Simulation summary

According to r2SCAN+rVV10, KGa2SbSe2 in P-4m2 has a shear modulus of 19 GPa and an elastic modulus (E) of 50 GPa.
According to HSE06, Rb2Be2Si2O7 in Pnn2 has a theoretical bandgap energy of 6.2 eV.
According to r²SCAN, CdSb in Pbca has a shear modulus of a randomly oriented polycrystal of 21.7 GPa, an orientation-averaged Young's modulus of 56.1 GPa, an isotropic Poisson ratio ν of 0.296, a c11 of 68.2 GPa, a c13 of 29.6 GPa and a c33 of 74.3 GPa.
According to HSE06, In4AlBi3Sb2 in C2 (remark: doubtful: it includes the strain energy of another functional's geometry) has a heat of formation of -0.1 eV/atom.
According to r2SCAN + SOC, electrons in claudetite II (As2O3) in P21/c has a S at carrier concentration 1e+18 cm⁻³ and T = 600 K of -684 μV K⁻¹, a S at carrier concentration 1e+19 cm⁻³ and T = 600 K of -486 μV K⁻¹, a S at carrier concentration 1e+20 cm⁻³ and T = 600 K of -292 μV K⁻¹ and a S at carrier concentration 1e+21 cm⁻³ and T = 600 K of -125 μV K⁻¹.
At the HSE06 level, Ag_{In} in In–O glass (40 at.% In and 60 at.% O) (mean over sites) (remark: this method missed its lab check; a learned potential made the glass; often inside a band) shows a vertical transition level (+1 → 0) relative to the valence band maximum of 2.07 eV, a vertical transition level (+1 → 0), depth below the conduction band minimum of 0.05 eV, a vertical transition level (0 → +1) relative to the valence band maximum of -0.04 eV, a vertical transition level (0 → +1), depth below the conduction band minimum of 2.22 eV, a vertical transition level (0 → -1) relative to the valence band maximum of 2.57 eV and a vertical transition level (0 → -1), depth below the conduction band minimum of -0.46 eV.
At the r2SCAN+rVV10 level, BaSr2Zn2Si2 in R-3m shows a Drude plasma energy ħΩ_p of 1.82 eV, a root-mean-square Fermi velocity of 3.59 ×10⁵ m/s, a ρ·λ of 55.5 ×10⁻¹⁶ Ω m², a smallest principal plasma frequency of 1.54 eV, a highest plasma frequency ωp in any direction of 1.94 eV and a ρ0λ along the best axis of 48.5 ×10⁻¹⁶ Ω m².
According to DD-RSH-CAM, V_{N} in Sr7GeN6 in Pbcn (site 8d at 0.04 0.4 0.36) (remark: further charges may be stable) has a triple donor level (3+/2+) above Ev of 0.81 eV, a triple donor level (3+/2+) below Ec of 1.70 eV, a double donor level (2+/1+) above Ev of 1.20 eV, a double donor level (2+/1+) below Ec of 1.31 eV, a donor level (1+/0) above Ev of 2.50 eV and a donor level (1+/0) below Ec of 0.01 eV.
At the HSE06 + SOC level, electrons in N-Nb2O5 in C2/m shows a peak thermoelectric power factor per relaxation time at 300 K of 3.8 ×10¹⁰ W/(m K² s), a peak thermoelectric power factor per relaxation time at 600 K of 7.9 ×10¹⁰ W/(m K² s) and a peak thermoelectric power factor per relaxation time at 900 K of 12 ×10¹⁰ W/(m K² s).
According to GGA-PBEsol, body-centered cubic Na (-0.75% biaxial strain in the (111) plane) has a mean density of states in a window of roughly ±0.2 eV centred on EF of 0.456 states/eV per atom, an average vF of 10.72 10⁵ m/s, a polarization-averaged intraband plasma energy of 6.058 eV, a basal-plane Drude plasma energy ħω_p of 6.058 eV, a ħω_p,c of 6.059 eV and a ρ0λ averaged over transport directions of 13.86 10⁻¹⁶ Ω m². Experimentally, unstrained Na (Im-3m) has a plasma energy of 5.7 eV (by fitting optical data).
At the r2SCAN + SOC level, holes in SrAgScTe3 in P21/m (remark: The undoped crystal's own electrons and holes change the coefficient by 10 μV/K or more up to 10¹⁸ per cm³ at 600 K and up to 10¹⁹ at 900 K, and the second set's often at heavier doping and lower temperature too. Those values hang on the gap, and on giving electrons and holes the same relaxation time. r2SCAN usually makes a gap too narrow. HSE06 gives these bands a gap of 0.81 eV) shows a maximum power factor divided by relaxation time at 300 K with a Seebeck coefficient magnitude of at least 100 μV/K of 3.3 ×10¹⁰ W/(m K² s).
According to BEEF-vdW, AlTiNbO6 in Pc has a theoretical bandgap energy of 2.4 eV.
According to HSE06 + SOC, conduction electrons in Sr3Sc4O9 in R3 has a maximum power factor divided by relaxation time at 300 K with a Seebeck coefficient magnitude of at least 100 μV/K of 6.3 ×10¹⁰ W/(m K² s).
At the r2SCAN shifted to the HSE06 gap level, Na3USn2S6 in C2/m shows a refractive index at 589 nm normal to the ab plane of 2.59, a n(589 nm) at 42° from the a axis of 3.26 and a 589 nm refractive index along an indicatrix axis inclined at 42° to b of 3.34.
According to HSE06, ZrVCl6 in P-31c has a maximum magnitude of the atomic-sphere moment μ(V) of 2.46 Bohr magnetons.
According to HSE06, Ba4ZnAl in P4/mmm (remark: doubtful: it includes the strain energy of another functional's geometry) has a heat of formation of -0.1 eV/atom.
According to vdW-DF2, In2ScAlO6 in C2/m has an electron band mass of 0.30 m₀.
According to PBEsol+DMFT at 600 K with a fixed double counting, ScTa3Fe7Ni in P3m1 (double counting: fixed, bands: pbesol, kelvin: 600) has a magnetic-ion contribution to the states at the poorer edge of the DMFT gap (0 if there is no gap or a wide band sets it) of 0.00 %.
According to r²SCAN, La4Mg in I4/m has a Fermi-level DOS projected onto La 5d orbitals (per eV per La atom) of 1.20 and a Fermi-level DOS projected onto La 4f orbitals (per eV per La atom) of 0.11.
At the r2SCAN+rVV10 level, AlGeSbO6 in P42nm shows a volume per atom of 10 A^3/atom.
At the DD-RSH-CAM level, K on Ba's site in Ba2AlNbO6 in Fm-3m shows a donor level (1+/0) above Ev of 1.06 eV, a donor level (1+/0) below Ec of 4.50 eV, an acceptor level (0/1−) above Ev of 1.19 eV and an acceptor level (0/1−) below Ec of 4.37 eV.
At the r2SCAN+rVV10 level, Im-3m Nb(100) on Fm-3m LaN(100) (remark: this method failed a lab check: work of separation) shows a separation work of 2.45 J m⁻².
At the r²SCAN level, LaPd2PtSi in P4mm shows a K0 of 133 GPa.
According to r²SCAN, Na8PbSi6O18 in R-3m has an average Bader charge of Na of 0.89 e, an average Bader charge of Pb of 2.31 e, an average Bader charge of Si of 3.32 e and an average Bader charge of O of -1.63 e.